First-principles data

compound & space group & case & functional & remark & result & experiment \\
\hline
trigonal Al4BGaSb6 & P3m1 & - & r2SCAN meta-GGA & - & shear modulus (Hill average) 33.91 GPa; Young's modulus (Hill average) 85.27 GPa; elastic constant C11 104.9 GPa; elastic constant C12 36.56 GPa; elastic constant C13 30.25 GPa; elastic constant C33 124.2 GPa & - \\
orthorhombic AlFePt & Cmcm & - & r2SCAN meta-GGA & - & field gradient Vzz (Fe) 4.00 ×10²¹ V/m²; field gradient's asymmetry (Fe) 0.29; field gradient Vzz (Al) 0.64 ×10²¹ V/m²; field gradient's asymmetry (Al) 0.85; quadrupole coupling size (Al) 2.27 MHz; highest NQR line (Al) 0.615 MHz & - \\
orthorhombic CaGeS2 & Pmc21 & temp. 300 K & r2SCAN meta-GGA & - & frequency below which heat is carried in 100 nm grains (50%) 77 cm-1; frequency below which heat is carried in 100 nm grains (90%) 214 cm-1 & - \\
rhombohedral As2BeRb4 & R-3m & - & r2SCAN meta-GGA & - & lowest optical phonon at the zone centre (negative if imaginary) 33.95 cm⁻¹ & - \\
orthorhombic Ga2SrTe4 & Cccm & - & r2SCAN+rVV10 & - & volume 32.8 Å³/atom & volume 32.54 Å³/atom (diffraction) \\
Zr2CS MAX phase & P63/mmc & - & HSE03 & - & density of states within about 0.2 eV of the Fermi level 0.193 states/eV per atom & - \\
trigonal barium manganese niobate (Ba3MnNb2O9) & P-3m1 & - & HSE06 hybrid DFT & - & sizes of the largest moments within atomic spheres (Mn) 4.24 μB & ordered moment 4.91 μB (for Mn, 1.5 K, neutron powder diffraction) \\
monoclinic AlAsGaIn2P3 & Cm & - & OFR2 & - & volume 23.3 Å³/atom & - \\
monoclinic IrP6Rh & C2/m & - & r2SCAN meta-GGA & - & elastic constant (C46) 0.0 GPa & - \\
Cs2ZnGe3S8 & P21/c & - & optB86b-vdW & it relaxed far from the starting structure & theoretical band gap 1.95 eV & Cs2ZnGe3S8 (phase not stated): band gap 3.32 eV \\
orthorhombic AlNi3Tm3 & Cmcm & - & r2SCAN meta-GGA & - & volume 18.1 Å³/atom & - \\
monoclinic LiPuSe3Sr & P21/m & - & r2SCAN+rVV10 shifted to the HSE06 gap & - & refractive index at long wavelengths 2.37; electronic permittivity 5.61; refractive index at 589 nm 2.69; birefringence at long wavelengths 0.165; birefringence at 589 nm 0.424; onset of direct absorption at 1 per μm 2.02 eV & - \\
TmAuSn & F-43m & - & r2SCAN+SOC & The undoped crystal's own electrons and holes change the coefficient by 10 μV/K or more up to 10²⁰ per cm³ at 300 K, up to 10²⁰ at 600 K and up to 10²⁰ at 900 K, and the second set's often at heavier doping and lower temperature too. Those values, of which some even have their sign reversed, hang on the overlap, and on giving electrons and holes the same relaxation time. r2SCAN can close a real gap. In the DFT code and without spin-orbit coupling, HSE06 gives these bands a gap of 0.19 eV & undoped Seebeck coefficient with scattering by density of states (300 K) 40 μV/K; undoped Seebeck coefficient with scattering by density of states (600 K) 30 μV/K; undoped Seebeck coefficient with scattering by density of states (900 K) 21 μV/K & - \\
monoclinic NbTe2 (20-1)/monoclinic Ir4Si5 (100) & - & - & r2SCAN+rVV10 & - & work of separation 1.21 J/m²; shortest distance across 2.57 Å; contact potential 0.33 eV & - \\
monoclinic I6Pb5Se2 & C2/m & - & HSE06 hybrid DFT & - & theoretical smallest direct gap 2.282 eV & - \\
Ba2Zr7O16 & R-3 & interstitial O, in the growth that favours it most & r2SCAN with HSE06 band edges & further charges may be stable & formation energy with Fermi level in mid gap 1.43 eV & - \\